| formula | symmetry | functional | result | observed |
|---|---|---|---|---|
| famatinite Cu3SbS4 | I-42m | r2SCAN | convex hull distance ΔE_hull 15 meV/atom; atomisation energy per atom 3.57 eV/atom; electronic DOS g(EF) 0.12 per eV per atom; unrenormalized Sommerfeld coefficient γ0 2.32 mJ/(mol K²); density 4.72 g/cm³; formation energy per atom including spin-orbit coupling -0.308 eV/atom | density = 4.687 g/cm³ (famatinite, 299 K, X-ray density), formation enthalpy = -248 kJ/mol (powder, 298 K, EMF) |
| Y2Rh2ZnAl | Ibam | r2SCAN | convex hull distance ΔE_hull 70 meV/atom; atomisation energy per atom 4.82 eV/atom; electronic DOS g(EF) 0.60 per eV per atom; unrenormalized Sommerfeld coefficient γ0 8.46 mJ/(mol K²); density 6.84 g/cm³ | - |
| RaCuS3 | P21 | r2SCAN+rVV10 | convex hull distance ΔE_hull 77 meV/atom; atomisation energy per atom 4.03 eV/atom; electronic DOS g(EF) 0.58 per eV per atom; unrenormalized Sommerfeld coefficient γ0 6.90 mJ/(mol K²); density 5.06 g/cm³; formation energy per atom including spin-orbit coupling -1.026 eV/atom | - |
| RhPtP | F-43m | r2SCAN | convex hull distance ΔE_hull 72 meV/atom; atomisation energy per atom 5.43 eV/atom; electronic DOS g(EF) 0.70 per eV per atom; unrenormalized Sommerfeld coefficient γ0 4.98 mJ/(mol K²); density 12.45 g/cm³; formation energy per atom including spin-orbit coupling -0.579 eV/atom | - |
| tetragonal Zr8CuAg3 | P4/mmm | r2SCAN | convex hull distance ΔE_hull 0.0 meV/atom; atomisation energy per atom 4.94 eV/atom; electronic DOS g(EF) 0.56 per eV per atom; unrenormalized Sommerfeld coefficient γ0 15.8 mJ/(mol K²); density 7.43 g/cm³ | - |
| triclinic Cu3PtO6 | P1 | r2SCAN+U | convex hull distance ΔE_hull 102 meV/atom; electronic DOS g(EF) 0.15 per eV per atom; unrenormalized Sommerfeld coefficient γ0 3.5 mJ/(mol K²); density 7.88 g/cm³; formation energy per atom including spin-orbit coupling -0.614 eV/atom | - |
| orthorhombic MoNi2Si3 | Pmc21 | r2SCAN | convex hull distance ΔE_hull 49 meV/atom; atomisation energy per atom 5.27 eV/atom; electronic DOS g(EF) 0.21 per eV per atom; unrenormalized Sommerfeld coefficient γ0 2.94 mJ/(mol K²); density 6.44 g/cm³ | - |
| SnVSe4 | C2/m | r2SCAN+rVV10 | convex hull distance ΔE_hull 77 meV/atom; atomisation energy per atom 3.77 eV/atom; electronic DOS g(EF) 0.57 per eV per atom; unrenormalized Sommerfeld coefficient γ0 8.04 mJ/(mol K²); density 5.78 g/cm³; formation energy per atom including spin-orbit coupling -0.572 eV/atom | - |
| hexagonal Zr6IrIn2 | P-62m | r2SCAN | convex hull distance ΔE_hull 15 meV/atom; atomisation energy per atom 5.59 eV/atom; electronic DOS g(EF) 1.05 per eV per atom; unrenormalized Sommerfeld coefficient γ0 22.14 mJ/(mol K²); density 8.07 g/cm³; formation energy per atom including spin-orbit coupling -0.477 eV/atom | - |
| trigonal Y2AgAu3 | P-3m1 | r2SCAN | convex hull distance ΔE_hull 58 meV/atom; atomisation energy per atom 4.29 eV/atom; electronic DOS g(EF) 0.54 per eV per atom; unrenormalized Sommerfeld coefficient γ0 7.68 mJ/(mol K²); density 11.41 g/cm³; formation energy per atom including spin-orbit coupling -0.742 eV/atom | - |
| cubic ScRu2 | Fd-3m | r2SCAN | convex hull distance ΔE_hull 45 meV/atom; atomisation energy per atom 5.90 eV/atom; electronic DOS g(EF) 0.80 per eV per atom; unrenormalized Sommerfeld coefficient γ0 5.64 mJ/(mol K²); density 8.46 g/cm³ | - |
| cubic La12Co6Zn | Im-3 | r2SCAN | convex hull distance ΔE_hull 72 meV/atom; atomisation energy per atom 4.07 eV/atom; electronic DOS g(EF) 0.85 per eV per atom; unrenormalized Sommerfeld coefficient γ0 38.2 mJ/(mol K²); density 6.65 g/cm³ | - |
| orthorhombic ScMn4Si2 | Cmmm | r2SCAN | convex hull distance ΔE_hull 81 meV/atom; atomisation energy per atom 4.13 eV/atom; electronic DOS g(EF) 0.35 per eV per atom; unrenormalized Sommerfeld coefficient γ0 5.74 mJ/(mol K²); density 5.21 g/cm³ | - |
| orthorhombic Pd3Cu | Imm2 | r2SCAN | convex hull distance ΔE_hull 33 meV/atom; atomisation energy per atom 4.08 eV/atom; electronic DOS g(EF) 1.05 per eV per atom; unrenormalized Sommerfeld coefficient γ0 9.92 mJ/(mol K²); density 11.18 g/cm³ | - |
| Ti2CoIn | P4/mmm | r2SCAN | convex hull distance ΔE_hull 63 meV/atom; atomisation energy per atom 4.40 eV/atom; electronic DOS g(EF) 0.41 per eV per atom; unrenormalized Sommerfeld coefficient γ0 3.84 mJ/(mol K²); density 6.82 g/cm³ | - |
| tetragonal Zr2TaMo | P4mm | r2SCAN | convex hull distance ΔE_hull 108 meV/atom; atomisation energy per atom 6.23 eV/atom; electronic DOS g(EF) 1.20 per eV per atom; unrenormalized Sommerfeld coefficient γ0 11.32 mJ/(mol K²); density 9.65 g/cm³; formation energy per atom including spin-orbit coupling 0.007 eV/atom | - |
| orthorhombic Hg3SeS2 | Cmc21 | r2SCAN+rVV10 | convex hull distance ΔE_hull 40 meV/atom; atomisation energy per atom 2.05 eV/atom; electronic DOS g(EF) 0.004 per eV per atom; unrenormalized Sommerfeld coefficient γ0 0.054 mJ/(mol K²); density 7.72 g/cm³; formation energy per atom including spin-orbit coupling -0.218 eV/atom | - |
| Y2AgGe3 | Fmmm | r2SCAN | convex hull distance ΔE_hull 86 meV/atom; atomisation energy per atom 4.41 eV/atom; electronic DOS g(EF) 0.25 per eV per atom; unrenormalized Sommerfeld coefficient γ0 3.60 mJ/(mol K²); density 6.61 g/cm³ | - |
| orthorhombic Ag5Sb | Amm2 | r2SCAN | convex hull distance ΔE_hull 83 meV/atom; atomisation energy per atom 2.73 eV/atom; electronic DOS g(EF) 0.28 per eV per atom; unrenormalized Sommerfeld coefficient γ0 4.02 mJ/(mol K²); density 9.63 g/cm³; formation energy per atom including spin-orbit coupling 0.085 eV/atom | - |
| TiFe | Pm-3m | r2SCAN | convex hull distance ΔE_hull 0.0 meV/atom; atomisation energy per atom 4.90 eV/atom; electronic DOS g(EF) 0.19 per eV per atom; unrenormalized Sommerfeld coefficient γ0 0.88 mJ/(mol K²); density 6.79 g/cm³ | Sommerfeld coefficient = 0.18 mJ/(mol K²) (CsCl type, annealed), density = 6.5 g/cm³ (CsCl type) |
| orthorhombic Hf4AlC2 | Cmcm | r2SCAN | convex hull distance ΔE_hull 69 meV/atom; atomisation energy per atom 7.06 eV/atom; electronic DOS g(EF) 0.39 per eV per atom; unrenormalized Sommerfeld coefficient γ0 6.44 mJ/(mol K²); density 11.38 g/cm³; formation energy per atom including spin-orbit coupling -0.743 eV/atom | - |
| orthorhombic LaYMg3 | Imma | r2SCAN | convex hull distance ΔE_hull 66 meV/atom; atomisation energy per atom 2.71 eV/atom; electronic DOS g(EF) 0.71 per eV per atom; unrenormalized Sommerfeld coefficient γ0 8.40 mJ/(mol K²); density 3.55 g/cm³ | - |
| cubic Cu2TiAl | Fm-3m | r2SCAN | convex hull distance ΔE_hull 0.0 meV/atom; atomisation energy per atom 4.35 eV/atom; electronic DOS g(EF) 0.40 per eV per atom; unrenormalized Sommerfeld coefficient γ0 3.76 mJ/(mol K²); density 6.27 g/cm³ | - |
| Mg5Zn4Al4 | I4/m | r2SCAN | convex hull distance ΔE_hull 54 meV/atom; atomisation energy per atom 2.25 eV/atom; electronic DOS g(EF) 0.35 per eV per atom; unrenormalized Sommerfeld coefficient γ0 10.7 mJ/(mol K²); density 3.47 g/cm³ | - |
| orthorhombic ScPtIn2 | Cmcm | r2SCAN | convex hull distance ΔE_hull 39 meV/atom; atomisation energy per atom 4.38 eV/atom; electronic DOS g(EF) 0.41 per eV per atom; unrenormalized Sommerfeld coefficient γ0 3.84 mJ/(mol K²); density 9.45 g/cm³; formation energy per atom including spin-orbit coupling -0.751 eV/atom | - |
| monoclinic Ni6RhPt3 | P21/m | r2SCAN | convex hull distance ΔE_hull 46 meV/atom; atomisation energy per atom 5.09 eV/atom; electronic DOS g(EF) 1.03 per eV per atom; unrenormalized Sommerfeld coefficient γ0 24.3 mJ/(mol K²); density 13.78 g/cm³; formation energy per atom including spin-orbit coupling -0.043 eV/atom | - |
| monoclinic Y8RuZn2 | C2/m | r2SCAN | convex hull distance ΔE_hull 38 meV/atom; atomisation energy per atom 4.05 eV/atom; electronic DOS g(EF) 0.53 per eV per atom; unrenormalized Sommerfeld coefficient γ0 13.6 mJ/(mol K²); density 5.36 g/cm³ | - |
| cubic Pa3PuO8 | Pm-3m | r2SCAN | convex hull distance ΔE_hull 0.0 meV/atom; atomisation energy per atom 7.63 eV/atom; electronic DOS g(EF) 0.48 per eV per atom; unrenormalized Sommerfeld coefficient γ0 13.7 mJ/(mol K²); density 10.93 g/cm³; formation energy per atom including spin-orbit coupling -3.884 eV/atom | - |
| orthorhombic Nb2Ru3Ga | Cmmm | r2SCAN | convex hull distance ΔE_hull 99 meV/atom; atomisation energy per atom 6.16 eV/atom; electronic DOS g(EF) 0.63 per eV per atom; unrenormalized Sommerfeld coefficient γ0 8.88 mJ/(mol K²); density 10.31 g/cm³ | - |
| V2Cr6Mn | C2/m | r2SCAN | convex hull distance ΔE_hull 25 meV/atom; atomisation energy per atom 3.75 eV/atom; electronic DOS g(EF) 0.42 per eV per atom; unrenormalized Sommerfeld coefficient γ0 9.00 mJ/(mol K²); density 6.65 g/cm³ | - |
| cubic SrMnGa3 | Pm-3m | r2SCAN | convex hull distance ΔE_hull 103 meV/atom; atomisation energy per atom 3.06 eV/atom; electronic DOS g(EF) 0.07 per eV per atom; unrenormalized Sommerfeld coefficient γ0 0.75 mJ/(mol K²); density 5.52 g/cm³ | - |
| filled skutterudite LaCo4Sb12 | - | r2SCAN | convex hull distance ΔE_hull 77 meV/atom; atomisation energy per atom 3.37 eV/atom; electronic DOS g(EF) 0.36 per eV per atom; unrenormalized Sommerfeld coefficient γ0 14.4 mJ/(mol K²); density 7.88 g/cm³; formation energy per atom including spin-orbit coupling -0.223 eV/atom | - |